SrAg2S2 (P-3m1) by r2SCAN => formation energy from the elements -1.06 eV per atom
RbK4Ag3F12 (Im-3) by r2SCAN => formation energy from the elements -2.14 eV per atom
InBPSb (R3m) by SG4 => formation energy from the elements 0.26 eV per atom
Na2PaUS6 (P21/c) by r2SCAN => formation energy from the elements -1.62 eV per atom
Ge4Si (C2/m) by r2SCAN => formation energy from the elements 0.01 eV per atom
Al5N2As2Sb (R3m) by PET-OMAD-S (machine-learned potential) => formation energy from the elements -0.33 eV per atom
ZrMoSe4 (Pmmn) by r2SCAN (remark: doubtful: it includes the strain energy of another functional's geometry) => formation energy from the elements -0.96 eV per atom
Ca2Pd4InGe3 (P-4m2) by r2SCAN => formation energy from the elements -0.70 eV per atom
CuF3 (C2/m) by r2SCAN+rVV10 => formation energy from the elements -1.64 eV per atom
Tl2Ti2O5 (C2/m) by HSE06 => formation energy from the elements -2.33 eV per atom
Pd2AsTe (P-6m2) by PBEsol => formation energy from the elements -0.32 eV per atom
VRh3 (Pmmn) by r2SCAN => formation energy from the elements -0.38 eV per atom
SrEuPd2As2 (Imm2) by PBEsol => formation energy from the elements -1.02 eV per atom
MgHg5S2Te4 (P3m1) by LDA (remark: doubtful: it includes the strain energy of another functional's geometry) => formation energy from the elements -0.25 eV per atom
K3MnO3Se (R3c) by r2SCAN => formation energy from the elements -1.72 eV per atom
BaAuAgGe2 (I-4m2) by PET-OMat-S (machine-learned potential) => formation energy from the elements -0.43 eV per atom
Heusler Co2MnSn by BLYP => formation energy from the elements 0.04 eV per atom [measured: formation enthalpy -62.5 kJ/mol (at 298 K, by direct synthesis calorimetry)]
Nb6Si5 (Ibam) by r2SCAN => formation energy from the elements -0.63 eV per atom
AgNiI4 (C2) by PBEsol => formation energy from the elements -0.25 eV per atom
LaRhAs (I41md) by PBEsol => formation energy from the elements -1.14 eV per atom
LaP2O4I (P4/mmm) by PBEsol => formation energy from the elements -1.57 eV per atom
wurtzite BeTe by r2SCAN+rVV10 => formation energy from the elements -0.46 eV per atom
KCu4AsS4 (P21) by LAK => formation energy from the elements -0.52 eV per atom
Pd4Sb (P-1) by r2SCAN => formation energy from the elements -0.35 eV per atom